Computed values

With r²SCAN, we obtain for Ba4CaMg3 (Pmmm) a compression modulus of 15 GPa.
Calculations on La2ScTiS6 (P2_1/c) with r²SCAN and HSE06 yield an electronic dielectric constant of 7.15, a lattice contribution to the static dielectric constant of 14.6, an index of refraction (n) of 2.67, a birefringence of 0.076, a below-bandgap Fresnel reflectance of 0.208 and an αel of 35.6 Å³ per formula unit.
With r²SCAN, we obtain for Co3Ni12Ga (P4/mmm) a plasma frequency of 5.28 eV, an RMS Fermi velocity of 3.71 ×10⁵ m/s, a resistivity–mean free path product (ρλ) of 8.92 ×10⁻¹⁶ Ω m², a min. plasma freq. of 4.73 eV, a largest principal value of ωp of 5.54 eV and a best-axis ρλ of 7.64 ×10⁻¹⁶ Ω m².
Calculations on LaPtGa4 (Cmcm) with r²SCAN yield a single-crystal elastic constant C11 of 168 GPa, a single-crystal elastic constant C12 of 48.3 GPa, a single-crystal elastic constant C13 of 80.0 GPa, a single-crystal elastic constant C22 of 164 GPa, a single-crystal elastic constant C23 of 45.1 GPa and a single-crystal elastic constant C33 of 138 GPa.
With DFT-LDA, we obtain for Ca2HgPb (Fm-3m) a lowest optical phonon frequency at Γ (imaginary shown as negative) of 60.35 cm⁻¹.
Calculations on FeSn2(CN)6 (P-3) with r²SCAN+rVV10 (remark: without LO-TO splitting) yield a highest phonon wavenumber at q = 0 (without LO–TO splitting) of 2188 cm⁻¹.
Calculations on neutral V_Sr in SrCa5Cd3 (P6_3/mcm) (Sr-rich) with r²SCAN (remark: Another defect let the crystal relax to a form that is 10 meV per atom lower, so the crystal may be unstable, though in a metal so small a gain may come from the sampling of k-points) yield an E_f (unrelaxed) of 1.00 eV.
With r²SCAN, we obtain for Eu2(CO3)3 (C2) a single-crystal elastic constant C46 of 0.5 GPa.
Calculations on C5H9N3 (P2_12_12_1) with r²SCAN+rVV10 yield a formation energy relative to the convex hull of 137 meV atom⁻¹, a cohesive energy Ec of 4.47 eV/atom and a density ρ of 1.37 g cm⁻³.
Calculations on WPtS2Se2 (C2/m) with GAM yield an electronic DOS in a window of about ±0.4 eV centered on the Fermi energy of 0.394 states/eV per atom.
With r²SCAN, we obtain for Pt9AuSn2 (P4/mmm) (+3% biaxial strain in the (001) plane) a lattice constant a of 4.122 Å, a lattice parameter c of 11.56 Å, a density ρ of 18.52 g cm⁻³, an average nearest-neighbor distance ⟨dNN⟩ of 2.792 Å, a d_min(Sn–first shell) of 2.767 Å and a longest Sn–neighbour distance in the first coordination sphere of 2.916 Å.
With r²SCAN, we obtain for the (010) surface of RuSbTe (P21) (ending in Te over Ru and, on the other side, ending in Sb over Ru) an average surface energy of 1.06 J m-2 and a half the trace of the mean surface stress tensor (tensile positive) of 0.4 N/m.
With r²SCAN, we obtain for RuTaO4 (I4_1md) a single-crystal elastic constant C11 of 572 GPa, a single-crystal elastic constant C12 of 36.3 GPa, a single-crystal elastic constant C13 of 191 GPa, a single-crystal elastic constant C33 of 317 GPa, a single-crystal elastic constant C44 of 104 GPa and a single-crystal elastic constant C66 of 37.9 GPa.
With r²SCAN with HSE06 band edges, we obtain for Sn_In in In2AlN3 (Cmc2_1) (in equilibrium with the phases into which the crystal would decompose) an E_f(q = +1, EF = E_VBM) of -1.68 eV and an E_f(q = 0, EF = E_VBM) of 0.36 eV.
In experiments on Li3SbO4 (P2/c), the volume is 9.49 Å³/atom (293 K, diffraction). Calculations on Li3SbO4 (P2/c) with r²SCAN yield a volume per atom of 9.4 A^3/atom.
With HSE, we obtain for GeMo2O8 (P2/c) an a-axis lattice thermal conductivity at 300 K (BTE, HSE06) of 6.92 W/m·K, a phononic thermal conductivity κph parallel to the crystallographic b axis at 300 K from the BTE at the HSE06 level of 5.39 W/m·K, a lattice thermal conductivity along the c axis at 300 K (BTE, HSE06) of 7.70 W/m·K, a phonon MFP at 50% of cumulative κL at 300 K from the HSE06 Boltzmann transport equation of 43.8 nm, a mean lattice contribution to the thermal conductivity at 300 K with all elements monoisotopic (Boltzmann equation, HSE06) of 6.52 W/m·K and a four-phonon scattering fraction for heat-carrying phonons at 300 K (BTE, HSE06) of 3.9 %.
With r²SCAN, we obtain for monoclinic CoAs2 an average on-site force constant of Co of 242 N/m and an average on-site force constant of As of 194 N/m.
With r²SCAN+rVV10, we obtain for LaPTe (Pnma) a volume per atom of 28.0 A^3/atom.
With r²SCAN, we obtain for Y2InGe (P2_1/m) an electric field gradient (EFG) Vzz at indium nuclei of -14.0 ×10²¹ V/m², a η of the EFG at In of 0.76, an abs(CQ) for In of 261 MHz, a frequency of the uppermost In NQR line of 41.4 MHz, an electric field gradient (EFG) Vzz at germanium nuclei of 4.59 ×10²¹ V/m² and a η of the EFG at Ge of 0.96.
Calculations on C12H28B10Si2 (C2/m) with r²SCAN+rVV10 yield an electron band mass of 4.10 mₑ.
With r²SCAN, we obtain for the Li_Al-Mg_Al complex in wurtzite AlN (P6_3mc) a (+/0) charge transition level above the VBM of -0.19 eV, a (0/-) charge transition level above the VBM of 0.49 eV, a (-/2-) charge transition level above the VBM of 1.12 eV and a (2-/3-) charge transition level above the VBM of 2.21 eV.
With r²SCAN+rVV10, we obtain for Mg2In2S5 (P-3m1) a density ρ of 3.64 g cm⁻³, an energy above the lowest-energy combination of other phases of 41 meV atom⁻¹ and a cohesive energy Ec of 3.86 eV/atom.
With r²SCAN, we obtain for Rb2CrPu3O12 (C2/m) a density ρ of 6.32 g cm⁻³.
Calculations on PdAg4Au4 (I4/mmm) with r²SCAN yield a first-neighbor distance r(Ag–Ag) of 2.84 Å and a distance between the nearest palladium and gold atoms of 2.84 Å.